Benchmark for α-Si3N4

Poisson's ratio
- calculated, DFT (r2SCAN): 0.25
- lab: 0.24 (α, hexagonal, ceramic)
- lab: 0.26 (α)
- lab: 0.257 (α)

Heat capacity at 300 K
- calculated, DFT (r2SCAN): 91.7 J/(K mol Si3N4)
- lab: 98 J/(mol K) (heat capacity, α)

Highest zone-center phonon (calculated without LO-TO splitting)
- calculated, r2SCAN+D4: 1044 cm⁻¹
- calculated, SevenNet-l3i5 (machine-learned potential): 1002 cm⁻¹
- calculated, PET-OMat-S (machine-learned potential): 997.6 cm⁻¹
- calculated, DFT (PBEsol): 1013 cm⁻¹
- calculated, DFT (r2SCAN): 1037 cm⁻¹
- calculated, r2SCAN+D3(BJ)-ATM: 1044 cm⁻¹
- calculated, DFT (PBE): 997.8 cm⁻¹
- lab: 1034 cm⁻¹ (powder, Raman spectroscopy at room temperature)